First-principles data

At the r2SCAN+rVV10 shifted to the HSE06 gap level, monoclinic Y2Br3 (yttrium sesquibromide) [No. 12] shows a computed absorption threshold measured from the band-gap energy of 0.12 eV, a direct absorption onset at α = 10 μm⁻¹ of 1.36 eV, an absorption coefficient at 589 nm from direct transitions of 18 per μm and an ideal solar conversion efficiency of a 0.5 micron thick PV cell without phonon-assisted absorption of 29.3 %.
According to r2SCAN, tetragonal TiZrSrBaN4 [No. 99] has a bulk modulus B of 110 GPa.
At the r2SCAN+rVV10 level, a-SiC4.529N0.353 (2.705 g/cm3) (remark: a learned potential made the glass; the alloy has partly unmixed; this method failed its lab check; its conductivities tend to be low) shows a κ_AF at 300 K of 1.45 W m⁻¹ K⁻¹ and a D_th at 300 K of 0.728 mm²/s.
At the HSEsol level, orthorhombic TaTiBiO6 [No. 33] shows a computed smallest valence-to-conduction band separation at the same k-point of 3.81 eV, a computed band gap with SOC of 3.70 eV, a mass density of 8.21 g cm⁻³ and an E_compound − E_competing phases of 15 meV/atom.
At the r2SCAN+rVV10 level, trigonal NpHgBaBr6 [No. 149] shows an EFG V_zz (Ba) of 5.12 ×10²¹ V/m², a quadrupole asymmetry parameter for barium of 0.00, a modulus of the barium nuclear quadrupole coupling e²Qq/h of 29.2 MHz, a highest pure quadrupole resonance frequency of barium of 14.6 MHz, an EFG V_zz (Br) of 9.88 ×10²¹ V/m² and a quadrupole asymmetry parameter for bromine of 0.62.
According to r2SCAN, the (131) surface of MnNi5 [Cmmm] has a surface energy σ of 2.15 J/m².
At the r2SCAN+rVV10 with HSE06 band edges level, a PtSeS/WTeSe heterobilayer (remark: this method failed a lab check: barrier for holes) shows a valence band step from PtSeS to WTeSe of 1.238 eV.
According to r2SCAN, orthorhombic U3B2C4 [No. 71] has a convex hull distance ΔE_hull of 0.0 meV/atom, an E_coh of 7.02 eV atom⁻¹, a mass density of 11.84 g cm⁻³ and a formation energy with SOC of -0.495 eV atom⁻¹.
At the r2SCAN+rVV10 level, monoclinic La4Sb2PN2 [No. 12] shows a shear elastic modulus of 23.1 GPa, an elastic modulus of 58.5 GPa, a negative ratio of transverse to axial strain of 0.26, a mass density of 5.40 g cm⁻³, a bulk modulus of 38.1 GPa and an A^U of 1.4.
At the r2SCAN level, orthorhombic SnPd3 [No. 59] shows an ε_2 at 0.5 eV excluding the intraband (Drude) term of 42, an ε_2 at 0.75 eV excluding the intraband (Drude) term of 23, an ε_2 at 1 eV excluding the intraband (Drude) term of 25, an ε_2 at 1.25 eV excluding the intraband (Drude) term of 20, an ε_2 at 1.5 eV excluding the intraband (Drude) term of 16 and an ε_2 at 2 eV excluding the intraband (Drude) term of 14.
At the r2SCAN level, orthorhombic Pd2B [No. 58] shows a mean net atomic charge of Pd from Bader analysis of -0.10 e and a mean net atomic charge of B from Bader analysis of 0.21 e.
According to optB86b-vdW, SrRh6Sn3As [P-6m2] has a D(E) averaged from about 0.4 eV below to about 0.4 eV above E_F of 0.455 states/eV per atom.
At the r2SCAN+rVV10 level, Na2Hf(OH)6 [R-3] shows a bandgap pressure coefficient α_P of 119 meV/GPa, a computed dE_g/d ln V of -4.39 eV, a computed V(∂E_g^dir/∂V) of -3.82 eV and a bulk modulus of 36.8 GPa.
According to r2SCAN, WMoB2 [Pmc21] has an EFG V_zz (W) of -2.07 ×10²¹ V/m², a quadrupole asymmetry parameter for tungsten of 0.16, an EFG V_zz (Mo) of -1.62 ×10²¹ V/m², a quadrupole asymmetry parameter for molybdenum of 0.23, a modulus of the molybdenum nuclear quadrupole coupling e²Qq/h of 0.862 MHz and a highest pure quadrupole resonance frequency of molybdenum of 0.256 MHz.
At the r2SCAN+rVV10 level, tetragonal K5Br4F [No. 139] shows a mean atomic volume of 32.2 A^3/atom.
At the r2SCAN+rVV10 and r2SCAN level, orthorhombic AuYBaTe2S [No. 63] shows a strongest IR peak position of 122 cm-1, an integrated intensity of the strongest infrared absorption band of 392 km/mol, a ΣI_IR of 1691 km/mol and a highest polar longitudinal optical phonon frequency of 246 cm-1.
At the LDA level, MgZnI3Br [P1] (remark: doubtful) shows a m_h* (harmonic average over directions) of 1.109 m0.
At the r2SCAN+rVV10 level, SrTeSe2 [Cmc21] shows a per-atom electron population of the occupied Te(5s) states of 1.9, a mean energy of the filled tellurium 5s states measured from the valence band edge of -11.56 eV, a per-atom electron population of the occupied Te(5p) states of 3.9, a mean energy of the filled tellurium 5p states measured from the valence band edge of -3.47 eV, a per-atom electron population of the occupied Se(4p) states of 4.8 and a mean energy of the filled selenium 4p states measured from the valence band edge of -2.72 eV.
According to r2SCAN with HSE06 band edges, a N-on-Se substitution in tetragonal Al3CuP2Se2 [No. 115] (remark: further charges may be stable) has an acceptor level (0/-) above E_v of 0.70 eV and an acceptor level (0/-) below E_c of 1.21 eV.
According to PBEsol, CaCuBiTe3 [P21/m] (remark: doubtful) has a static dielectric constant κ of 35.9.
According to r2SCAN, monoclinic LaB2N3 [No. 4] has a mass density of 4.54 g cm⁻³, an E_compound − E_competing phases of 71 meV/atom and an E_coh of 6.55 eV atom⁻¹.
At the r2SCAN+rVV10 level, K2YBiTe4 [P2/m] shows an electron mass parallel to the b-axis of 0.16 m0, a conduction-band effective mass at 4° from the a axis of 0.33 m0 and a m_e* at 4° from the ab-plane normal of 0.81 m0.
According to r2SCAN, cubic La2SrO4 [No. 227] has a per-atom electron population of the occupied La(5d) states of 1.2, a mean energy of the filled lanthanum 5d states measured from the valence band edge of -1.38 eV, a per-atom electron population of the occupied La(4f) states of 0.2, a mean energy of the filled lanthanum 4f states measured from the valence band edge of -0.56 eV, a per-atom electron population of the occupied O(2p) states of 4.9 and a mean energy of the filled oxygen 2p states measured from the valence band edge of -0.91 eV.
In experiments on Ga2Te2Se (defect zincblende, periodic 2D vacancy structures, F-43m), the bulk modulus is 45 GPa (powder, 300 K, high-pressure X-ray diffraction in diamond anvil cell). According to r2SCAN+rVV10, monoclinic Ga2Te2Se [No. 9] has a shear elastic modulus of 18.1 GPa, an elastic modulus of 45.3 GPa, a negative ratio of transverse to axial strain of 0.25, a mass density of 5.36 g cm⁻³, a bulk modulus of 28.1 GPa and an A^U of 0.69.